DFT results

| Crystal | Space group | System | Method | Result | experiment |
|---|---|---|---|---|---|
| stishovite (SiO2) | P42/mnm | +2% uniaxial strain along [110] | PBEsol | lattice constant a 4.243 Å; lattice constant c 2.665 Å; density 4.161 g/cm³; mean distance to the nearest neighbour 1.764 Å; shortest distance from Si to its first shell of neighbours 1.759 Å; longest distance from Si to its first shell of neighbours 1.861 Å | SiO2 (stishovite, P42/mnm): density = 4.29 g/cm³ (quenched, zero pressure); unstrained SiO2 (stishovite, P42/mnm): a = 4.18, c = 2.66 Å (298 K) |
| AsNbP | C2/m, monoclinic | - | PBE | lattice constant a 9.127 Å; lattice constant b 3.336 Å; lattice constant c 7.752 Å; β of the conventional cell 118.3 ° | - |
| Sr | P6₃/mmc, hexagonal | - | PBEsol | lattice constant a 4.177 Å; lattice constant c 13.79 Å; density 2.793 g/cm³; mean distance to the nearest neighbour 4.177 Å | Sr (Fm-3m): density = 2540 kg/m³, or 2.54 g/cm³ (293 K) |
| V2WMoS8 | P-6m2 | -1% uniaxial strain along [1-100] | PBE+D3(BJ) | lattice constant a 3.124 Å; lattice constant c 23.70 Å; density 5.257 g/cm³; mean distance to the nearest neighbour 2.363 Å; shortest distance from S to its first shell of neighbours 2.333 Å; longest distance from S to its first shell of neighbours 2.405 Å | - |
| CsCl-type MgPd | Pm-3m | - | PBEsol | lattice constant a 3.145 Å; density 6.979 g/cm³; mean distance to the nearest neighbour 2.724 Å | a = 3.17 Å (B2) |
| hcp Ru | - | at 6 GPa | PBEsol | lattice constant a 2.674 Å; lattice constant c 4.229 Å; density 12.82 g/cm³; mean distance to the nearest neighbour 2.618 Å; shortest distance from Ru to its first shell of neighbours 2.618 Å; longest distance from Ru to its first shell of neighbours 2.674 Å | Ru (P63/mmc) at ambient pressure: a = 2.706, c = 4.282 Å (polycrystal, X-ray diffraction), density = 12.2 g/cm³ (at STP) |
| LiLaVAs2 | Pmmm | +2.4% biaxial strain in the (100) plane | PBEsol | lattice constant a 3.984 Å; lattice constant b 4.225 Å; lattice constant c 5.868 Å; density 5.827 g/cm³; mean distance to the nearest neighbour 2.684 Å; shortest distance from As to its first shell of neighbours 2.527 Å | - |
| CdZnS2 | P63mc | - | PBE | lattice constant a 4.004 Å; lattice constant c 13.21 Å | - |
| titanium cobalt silicide (TiCoSi) | P6̄2m, hexagonal | biaxially strained by -2.4% in the (112̄0) plane | PBE | lattice constant a 5.946 Å; lattice constant c 3.623 Å; density 5.927 g/cm³; mean distance to the nearest neighbour 2.381 Å; shortest distance from Ti to its first shell of neighbours 2.525 Å; longest distance from Ti to its first shell of neighbours 3.153 Å | - |
| sodium yttrium selenide (NaYSe₂) | R3̄m, rhombohedral | - | PBEsol | lattice constant a 4.086 Å; lattice constant c 20.69 Å; density 4.494 g/cm³; mean distance to the nearest neighbour 2.884 Å; shortest distance from Se to its first shell of neighbours 2.845 Å; longest distance from Se to its first shell of neighbours 3.003 Å | a = 4.118, c = 20.82 Å (α-NaFeO2 type, hexagonal axes) |
| Sr-Ag compound SrAg₂ | Imma, orthorhombic | - | r2SCAN | lattice constant a 4.810 Å; lattice constant b 7.704 Å; lattice constant c 8.280 Å | a = 4.817, b = 7.71, c = 8.263 Å (diffraction, on the paper's own axes) |
| alpha′-Ag₃In | Pm3̄m, cubic | at 7.5 GPa | PBEsol | lattice constant a 4.055 Å; density 10.92 g/cm³; mean distance to the nearest neighbour 2.867 Å; shortest distance from Ag to its first shell of neighbours 2.867 Å; longest distance from Ag to its first shell of neighbours 2.867 Å; change in volume -6.010 % | Ag3In (Pm-3m) at ambient pressure: a = 4.144 Å (diffraction) |